First-principles data

With DFT (r2SCAN), we obtain for monoclinic Ba₂Zn₂P₂O in C2/m, #12 a S_vib(50 K) of 28.7 J/(mol K), a S_vib(100 K) of 84.7 J/(mol K), a S_vib(200 K) of 175.0 J/(mol K), a S_vib(298 K) of 238.0 J/(mol K), a S_vib(600 K) of 354.9 J/(mol K) and a S_vib(1000 K) of 443.1 J/(mol K). With r2SCAN+rVV10, we obtain for orthorhombic Ca₅Sb₂Te₂ in Cmce, #64 a S_vib(50 K) of 49.5 J/(mol K), a S_vib(100 K) of 141.3 J/(mol K), a S_vib(200 K) of 273.6 J/(mol K), a S_vib(298 K) of 358.2 J/(mol K), a S_vib(600 K) of 512.1 J/(mol K) and a S_vib(1000 K) of 625.5 J/(mol K). Calculations on orthorhombic Mg₂MnSe₃ in Imm2, #44 with r2SCAN+rVV10 yield a heat capacity at constant volume (50 K) of 46.2 J/(mol K), a heat capacity at constant volume (100 K) of 89.4 J/(mol K), a heat capacity at constant volume (200 K) of 127.2 J/(mol K), a heat capacity at constant volume (298 K) of 138.6 J/(mol K), a heat capacity at constant volume (600 K) of 147.0 J/(mol K) and a heat capacity at constant volume (1000 K) of 148.8 J/(mol K). With DFT (r2SCAN), we obtain for orthorhombic PbRh₃O₆ in Cmmm, #65 a ΔE_hull of 11 meV atom⁻¹, a cohesive energy of 4.63 eV atom⁻¹, a density of states at the Fermi level of 0.28 per eV per atom, a band value of the electronic specific heat coefficient of 6.6 mJ/(mol K²), a crystal density of 8.71 g cm⁻³ and a ΔE_f with SOC of -0.986 eV atom⁻¹. With PBEsol+DMFT, we obtain for 1T-NiTe₂ in P-3m1, #164 an electronic heat capacity coefficient of 4.089 mJ/(mol K²). Measurements on it find a Sommerfeld coefficient of 5.7 mJ/(mol K²) (at low temperatures, from the heat capacity, on a single crystal). Calculations on the cubic NiAlP(110) surface in F-43m, #216 (11.5 Å thick) with PBEsol+DMFT yield an electronic heat capacity coefficient of 1.626 mJ/(mol K²). Calculations on monoclinic K₃NpO₄ in P2/c, #13 with DFT (r2SCAN) yield a heat capacity at constant volume (50 K) of 45.6 J/(mol K), a heat capacity at constant volume (100 K) of 96.8 J/(mol K), a heat capacity at constant volume (200 K) of 152.8 J/(mol K), a heat capacity at constant volume (298 K) of 174.4 J/(mol K), a heat capacity at constant volume (600 K) of 192.0 J/(mol K) and a heat capacity at constant volume (1000 K) of 196.8 J/(mol K). With DFT (r2SCAN), we obtain for Y12Ni6Pd in Im-3 a ΔE_hull of 39 meV atom⁻¹, a cohesive energy of 4.59 eV atom⁻¹, a density of states at the Fermi level of 0.99 per eV per atom, a band value of the electronic specific heat coefficient of 44.3 mJ/(mol K²) and a crystal density of 5.65 g cm⁻³. With DFT (r2SCAN), we obtain for rhombohedral Pd₂CuAu in R-3m, #166 a ΔE_hull of 45 meV atom⁻¹, a cohesive energy of 3.95 eV atom⁻¹, a density of states at the Fermi level of 0.51 per eV per atom, a band value of the electronic specific heat coefficient of 4.84 mJ/(mol K²), a crystal density of 13.25 g cm⁻³ and a ΔE_f with SOC of -0.077 eV atom⁻¹. With PET-MAD, harmonic, on a structure that the potential relaxed and DFT didn't, we obtain for monoclinic AuRhGe₂S₆ in Pc, #7 an ω_upper/ω_lower of the lowest phonon gap (MLIP, 1 if none) of 1.09, a zero-point vibrational energy (ZPVE) from a machine-learning interatomic potential of 42.6 meV atom⁻¹ and a harmonic lattice entropy at 298 K from ML force field phonons of 294 J/(mol K). With r2SCAN+rVV10, we obtain for amorphous AlSiZrBON (16.5 at.% Al, 14.6 at.% Si, 3.8 at.% Zr, 3.4 at.% B, 51.8 at.% O and 9.9 at.% N) (remark: a learned potential made the glass) a vibrational entropy at 300 K of 1.62 k_B per atom and an E_ZPE of 98.3 meV atom⁻¹. With DFT (r2SCAN), we obtain for monoclinic Cu₃In₂(PO₄)₄ in P2₁/c, #14 a S_vib(50 K) of 28 J/(mol K), a S_vib(100 K) of 110 J/(mol K), a S_vib(200 K) of 282 J/(mol K), a S_vib(298 K) of 430 J/(mol K), a S_vib(600 K) of 770 J/(mol K) and a S_vib(1000 K) of 1062 J/(mol K). Calculations on rhombohedral V₃Mn in R-3m, #166 with DFT (r2SCAN) yield a ΔE_hull of 38 meV atom⁻¹, a cohesive energy of 4.38 eV atom⁻¹, a density of states at the Fermi level of 0.77 per eV per atom, a band value of the electronic specific heat coefficient of 7.28 mJ/(mol K²) and a crystal density of 6.66 g cm⁻³. With DFT (r2SCAN), we obtain for orthorhombic Ca₂InSn₃ in Cmmm, #65 a ΔE_hull of 82 meV atom⁻¹, a cohesive energy of 3.20 eV atom⁻¹, a density of states at the Fermi level of 0.44 per eV per atom, a band value of the electronic specific heat coefficient of 6.18 mJ/(mol K²), a crystal density of 5.66 g cm⁻³ and a ΔE_f with SOC of -0.478 eV atom⁻¹. Calculations on tetragonal Cr₂As in P4/nmm, #129 with PBEsol+DMFT yield an electronic heat capacity coefficient of 17.871 mJ/(mol K²). With r2SCAN+U, we obtain for rhombohedral CaCo(CO₃)₂ in R-3, #148 a heat capacity at constant volume (50 K) of 23 J/(mol K), a heat capacity at constant volume (100 K) of 71 J/(mol K), a heat capacity at constant volume (200 K) of 126 J/(mol K), a heat capacity at constant volume (298 K) of 156 J/(mol K), a heat capacity at constant volume (600 K) of 206 J/(mol K) and a heat capacity at constant volume (1000 K) of 230 J/(mol K). With DFT-PBEsol, we obtain for TiSi5C6 in P3m1 a frequency of the lowest Γ-point optical mode (negative values denote imaginary frequencies) of 88.32 1/cm, an orientation-averaged linear thermal expansion coefficient α_L(300 K) of 1.602 ppm/K, a mode-averaged Grüneisen parameter at room temperature of 0.448, a heat capacity at constant pressure (300 K) of 174.8 J/(mol K) and an entropy at 298.15 K of 135.1 J/(mol K). With DFT (r2SCAN), we obtain for orthorhombic Sc₃Au₂Ga₃ in Cmcm, #63 a ΔE_hull of 15 meV atom⁻¹, a cohesive energy of 4.19 eV atom⁻¹, a density of states at the Fermi level of 0.47 per eV per atom, a band value of the electronic specific heat coefficient of 8.80 mJ/(mol K²), a crystal density of 8.15 g cm⁻³ and a ΔE_f with SOC of -0.784 eV atom⁻¹. Calculations on AlPO4 in I-4 with DFT (r2SCAN) yield a S_vib(50 K) of 8.4 J/(mol K), a S_vib(100 K) of 24.6 J/(mol K), a S_vib(200 K) of 59.4 J/(mol K), a S_vib(298 K) of 90.6 J/(mol K), a S_vib(600 K) of 166.8 J/(mol K) and a S_vib(1000 K) of 234.6 J/(mol K). When AlPO4 (P3121) is measured, the standard entropy is 90.78 J/(mol K) (298.15 K, evaluated compilation). Calculations on amorphous Co-Y (23 at.% Y, balance Co) with DFT (r2SCAN) (remark: a learned potential made the glass) yield a vibrational entropy at 300 K of 4.14 k_B per atom and an E_ZPE of 30.4 meV atom⁻¹. Calculations on Ba2MgAg3Zn4 in P-4m2 with DFT (r2SCAN) yield a ΔE_hull of 85 meV atom⁻¹, a cohesive energy of 2.20 eV atom⁻¹, a density of states at the Fermi level of 0.51 per eV per atom, a band value of the electronic specific heat coefficient of 11.9 mJ/(mol K²) and a crystal density of 6.17 g cm⁻³. Calculations on rhombohedral Cs₁₀Si₄Te₃ in R3m, #160 with r2SCAN+rVV10, harmonic yield a first phonon band gap edge ratio from r2SCAN (upper/lower, 1 when there is no gap) of 1.26, a phonon zero-point energy computed with the r2SCAN functional of 18.2 meV atom⁻¹ and a r2SCAN vibrational entropy at 298 K of 908 J/(mol K). Calculations on Ca3Al2Sn2 in Immm with DFT (r2SCAN) yield a ΔE_hull of 10 meV atom⁻¹, a cohesive energy of 3.42 eV atom⁻¹, a density of states at the Fermi level of 0.26 per eV per atom, a band value of the electronic specific heat coefficient of 4.34 mJ/(mol K²), a crystal density of 3.47 g cm⁻³ and a ΔE_f with SOC of -0.574 eV atom⁻¹. With DFT (r2SCAN), we obtain for hexagonal Zr₄InSiC₂ in P-6m2, #187 a ΔE_hull of 105 meV atom⁻¹, a cohesive energy of 6.46 eV atom⁻¹, a density of states at the Fermi level of 0.35 per eV per atom, a band value of the electronic specific heat coefficient of 6.64 mJ/(mol K²) and a crystal density of 6.37 g cm⁻³.